Computed values

With HSE, we obtain for tetragonal FeCo2Ge [P4/mmm, no. 123] a calculated E_g of 0.00 eV.

Calculations on orthorhombic PbLiRb2Cl5 [Cmc21, no. 36] with r2SCAN+rVV10 yield an average net Bader charge per Rb atom of 0.86 e, an average net Bader charge per Li atom of 0.90 e, an average net Bader charge per Pb atom of 1.31 e and an average net Bader charge per Cl atom of -0.79 e.

With r2SCAN+rVV10, we obtain for rhombohedral CaTlSBr [R3m, no. 160] an energy above hull (E_hull) of 61 meV per atom, a cohesion energy of 3.94 eV atom⁻¹, a ρ of 5.11 g/cm³ and an E_form (SOC) of -1.623 eV atom⁻¹.

With r²SCAN, we obtain for tetragonal PtMgSc2 [P4/mmm, no. 123] a Bader volume averaged over Sc sites of 13.1 Å³, a Bader volume averaged over Mg sites of 20.2 Å³ and a Bader volume averaged over Pt sites of 32.9 Å³.

With r²SCAN, we obtain for monoclinic Os2Lu5O12 [C2/m, no. 12] a maximum sphere-projected spin moment of 0.70 Bohr magnetons.

With r²SCAN, we obtain for Sr3In3Ga8 [Immm] a d_NN(Ga–Ga) of 2.60 Å, a minimum In–Ga interatomic distance of 2.82 Å, a d_NN(In–In) of 3.16 Å and a minimum Sr–Ga interatomic distance of 3.30 Å.

With r2SCAN+rVV10, we obtain for monoclinic Ge3Te4 [C2/m, no. 12] a heat of formation of 0.01 eV atom⁻¹.

With r2SCAN+U shifted to the HSE06 gap, we obtain for KMgCrF6 [P-31c] a RI at 589 nm (polarization ⊥ c) of 1.42 and a n (E ∥ c, λ = 589 nm) of 1.40.

Calculations on monoclinic CuCoP2O8 [P21/m, no. 11] with r2SCAN+U yield a hole effective mass along the b axis of 2.3 mₑ and a m_h* along [10−1] of 36 mₑ.

With an optimally tuned hybrid (PBE-based, with a spin-orbit correction), we obtain for orthorhombic AlLiCs2As2 [Ibam, no. 72] an excess of the minimum direct energy gap over E_g as predicted by the optimally tuned hybrid of 0.04 eV.

Calculations on orthorhombic VNbMnO6 [Pca21, no. 29] with r2SCAN+U yield a magnetization of 0.59 T.

Calculations on Sr5SiSb2 [Pnma] with r2SCAN+rVV10 yield an electron mass parallel to the b-axis of 0.61 mₑ, an effective mass of electrons along the crystallographic c axis of 0.87 mₑ and an a-axis electron effective mass of 1.2 mₑ.

Calculations on the C–vacancy complex (C_Al–V_O) in α-alumina with HSE (remark: a lower state of C_Al–v_O(+4) may be missing; C_Al–v_O(+4) may not be converged; C_Al–v_O(+3) may not be converged; C_Al–v_O can rearrange into a lower defect) yield an E(4+/3+) - E_VBM of 0.28 eV and an E_CBM - E(4+/3+) of 7.82 eV.

With r2SCAN+rVV10, we obtain for tetragonal YSi2(001) on top of hexagonal MoS2(0001) (remark: this method failed a lab check: work of separation) a work of interfacial separation of 0.347 J/m².

With HSE, we obtain for NaHg2GaS4 [I-42m] (+1.5% biaxial strain in the (001) plane) an ε_zz (z normal to the (001) plane) of -2.583 %.

With r2SCAN with HSE06 band edges, we obtain for Cl on the O site in monoclinic K2OHBr [P21/m, no. 11] (at the defect's most favorable μ limit) a formation energy (E_F = E_g/2) of 2.85 eV.

Calculations on cubic MnMgCs2Cl6 [Fm-3m, no. 225] with r2SCAN + SOC yield a magnetocrystalline anisotropy K of -0.011 MJ/m³ and a magnetocrystalline anisotropy energy of -0.018 meV per magnetic atom.

With r²SCAN, we obtain for tetragonal Sc4MgS5 [I4/m, no. 87] a Bader volume averaged over Mg sites of 5.4 Å³, a Bader volume averaged over Sc sites of 10.8 Å³ and a Bader volume averaged over S sites of 25.6 Å³.

Calculations on tetragonal CaLiAs [P4/nmm, no. 129] with PET-MAD-S 1.6 (machine-learned potential) (remark: without LO-TO splitting) yield a highest optical phonon frequency at Γ of 375 cm^-1.

Calculations on tetragonal AcLiOTe [P4/nmm, no. 129] with r²SCAN yield a V/N of 23.3 Å³/atom.

Calculations on a (0 1 0) slab of orthorhombic SnCrO4 [Cmmm, no. 65] (outermost layer O, subsurface CrSnO2) with r²SCAN yield an E_surf of 0.90 J/m².

Calculations on Li [Im-3m] with r²SCAN yield a free-carrier plasma frequency of 6.96 eV, a v_F,rms of 9.50 ×10⁵ m/s and a figure of merit ρ_0λ of 9.65 ×10⁻¹⁶ Ω m². Measurements on it find a plasma energy of 6.4 eV (Drude fit to optical data).

With r2SCAN+U, we obtain for Cu2NiV3(PO4)6 [P1] a C24 of 10.6 GPa, a C25 of -4.4 GPa, a C26 of 23.1 GPa, a C34 of 13.3 GPa, a C35 of -19.3 GPa and a C36 of 0.2 GPa.

Calculations on monoclinic ScNiBi2O6 [Pc, no. 7] with r2SCAN+U shifted to the HSE06 gap yield a calculated E_onset − E_g of 0.02 eV, a direct absorption onset at α = 10 μm⁻¹ of 1.13 eV, an α at 589 nm (direct transitions only) of 19 per μm and a limiting efficiency of a 0.5-micrometre-thick solar cell based on the direct absorption spectrum of 31.1 %.

Calculations on orthorhombic PtBa [Cmcm, no. 63] with r²SCAN yield an average net Bader charge per Ba atom of 1.24 e and an average net Bader charge per Pt atom of -1.24 e.

With r²SCAN, we obtain for Y3ZrRh4 [P4/mmm] a V/N of 19.4 Å³/atom.

With r²SCAN, we obtain for Al on the Ni site in tetragonal NiRb2F4 [I4/mmm, no. 139] (sublattice concentration 1/4) a lattice parameter a of 4.137 Å, a c-axis lattice parameter of 13.51 Å, an average distance from the dopant site to its 6 nearest neighbors of 1.819 Å and a relative change in volume per atom of 1.689 %.

Calculations on magnesium oxide (MgO) (+1.5% [111] uniaxial strain) with rigid-ion Morse (force field) yield a strain-induced change in total energy of 1.751 meV per atom and a tension-positive uniaxial stress of 3.959 GPa.

With r²SCAN, we obtain for Y2Cu3Al5 [Ibam] an elongation ratio of the Wulff shape of 1.08, a Wulff shape flatness of 1.01, a surface area fraction of the dominant form on the equilibrium crystal shape of 26 %, a weighted surface energy of the Wulff shape of 1.484 J/m², an energy of formation for a particle 5 nanometres in size of -0.274 eV atom⁻¹ and a sphericity (Wulff construction) of 0.96.

Calculations on tetragonal Al4Pd3Ca2Si [P-4m2, no. 115] with r²SCAN yield a real permittivity ε′ at 633 nm of -10 and an imaginary part of the dielectric constant at a wavelength of 633 nm of 14.

With r²SCAN, we obtain for rhombohedral barium hexafluorogermanate (BaGeF6) [R-3m, no. 166] an absolute value of eQV_zz/h at the germanium nucleus of 5.19 MHz, a highest Ge NQR frequency of 0.865 MHz, a V_zz(F) of 13.4 ×10²¹ V/m² and a F quadrupolar asymmetry parameter η_Q of 0.27.

Calculations on hexagonal Al3Ni2Ti3 [P-62m, no. 189] with r²SCAN yield a Ti 3d orbital occupancy per atom of 2.9, a mean energy of the filled titanium 3d states measured from the Fermi level of -2.06 eV, a Ni 3d orbital occupancy per atom of 8.8, a mean energy of the filled nickel 3d states measured from the Fermi level of -2.70 eV, an Al 3p orbital occupancy per atom of 2.5 and a mean energy of the filled aluminum 3p states measured from the Fermi level of -3.10 eV.